First-principles data

monoclinic TlAlV2O8 in C2/m, #12 by DFT (r2SCAN) => E_form -2.33 eV/atom
orthorhombic WMoTe4 in Pmn2_1, #31 by hybrid DFT (HSE06) => theoretical E_g 0.00 eV
AgSn in P-3m1, on the lattice of AgAl by DFT (LDA) => lowest optical phonon frequency at Γ (imaginary shown as negative) 52.47 cm^-1
cubic CsRb3F4 in Pm-3m, #221 by DFT-PBE (remark: doubtful) => hole effective mass m_h* harmonically averaged over directions 1.911 mₑ
hexagonal TiMoN2 in P-6m2, #187 by DFT-PBE => lowest optical phonon frequency at Γ (imaginary shown as negative) 234.3 cm^-1
wurtzite AlN in P63mc, +1.5% uniaxial strain along [11-20] by PET-MAD-S 1.6 (machine-learned potential) => energy relative to the unstrained structure 2.391 meV/atom, axial stress under uniaxial loading (tensile positive) 4.813 GPa
pyrite-type FeO2 in Pa-3 by DFT (r2SCAN) => density 6.02 g/cc, formation energy with respect to competing phases 200 meV/atom, cohesive energy 4.66 eV/atom
cubic Cu3VSe4 in P-43m, #215 by DFT-PBEsol => lowest optical phonon frequency at Γ (imaginary shown as negative) 77.75 cm^-1, birefringence n_∥ − n_⊥ relative to the optic axis 0.000
cubic RbI in Pm-3m, #221, on the lattice of CsI by DFT (r2SCAN) => conduction-band effective mass 0.32 mₑ; vs measured: unstrained RbI (phase not stated): electron mass = 0.72 m_e (polaron mass, at 5 K or lower, cyclotron resonance)
hexagonal KCl2F in P-6m2, #187 by an optimally tuned hybrid (PBE-based) => theoretical energy difference ΔE_g between the smallest direct and fundamental band gaps using the optimally tuned (OT) hybrid 0.00 eV, tuned short-range exact-exchange admixture 58.8 %, spread of the Wannier function used for tuning 2.37 Å²
zinc-blende BeSe in F-43m, #216, at 8 GPa by DFT (r2SCAN) => theoretical min. direct gap 5.524 eV; vs measured: BeSe (zincblende, F-43m) at ambient pressure: smallest direct gap = 5.5 eV (direct gap at zone centre)
orthorhombic W3MoSi8 in Pmmm, #47, neutral V_W defect (site 1 of 2), 24-atom cell, from the pure elements by DFT-PBE => defect formation enthalpy ΔH_f 3.17 eV
TiNbSbO6 in P-1 by DFT (r2SCAN) => density 5.37 g/cc, formation energy with respect to competing phases 7 meV/atom, cohesive energy 6.05 eV/atom
wurtzite BeS by GW (G₀W₀@PBE) => theoretical min. direct gap 6.654 eV
orthorhombic SrCaZnF6 in Cmc2_1, #36, ion: Mn2+ by a hybrid's calculation of manganese's light (HSE06 ΔSCF on r2SCAN+U's structure, scaled to measurement) => Mn²⁺ emission energy 2.27 eV
InAs with 47% GaAs, doped with 10^16.1 cm⁻³ Zn, grown at 750 °C with anion share 0.2 and 10^−1 bar of hydrogen, annealed at 400 °C by HSE (33% exact exchange) defect energies with PBEsol corrections in mass action => log10 of the hole concentration in cm⁻³ 16.10
tetragonal CsIrSn in P4/nmm, #129 by DFT-PBE => mean atomic volume 41.6 Å³ per atom
In4P3Bi in I-42m by PET-OMAD-S (machine-learned potential) => mean atomic volume 28.0 Å³ per atom
HgAlS2 in P-1 by r2SCAN+rVV10 => theoretical minimum direct energy gap 2.60 eV
orthorhombic Ni2MnO4 in Cmmm, #65 by PET-OMat, quasi-harmonic to first order, on a structure that the potential relaxed and DFT didn't => α_L (directional avg., 300 K, ML potential) 9.9 10⁻⁶/K, average coefficient of linear thermal expansion between 300 and 1000 K from a machine-learned interatomic potential 11.6 10⁻⁶/K, linear thermal expansion coefficient along the a axis at 300 K from a machine-learning potential 10.1 10⁻⁶/K, linear thermal expansion coefficient along the b axis at 300 K from a machine-learned potential 10.6 10⁻⁶/K
hexagonal V5Ge3C in P6_3/mcm, #193 by DFT (r2SCAN) => E_form -0.47 eV/atom
Sc2O3 in R-3c by GW (G₀W₀@PBEsol) => theoretical E_g 6.44 eV; vs measured: Sc2O3 (Ia-3): band gap = 5.9 eV (single crystal)
calcite-type ScBO3 by DFT-PBEsol (remark: without LO-TO splitting) => highest Γ-point phonon frequency 1216 cm^-1
hexagonal EuCuSn in P6_3/mmc, #194 by r2SCAN+rVV10 => largest atom-resolved magnetic moment 6.78 μ_B, μ_0M 0.00 T, Fermi-level spin polarization magnitude 0.0 %, min(E_non-FM) − E_FM -26 meV per magnetic atom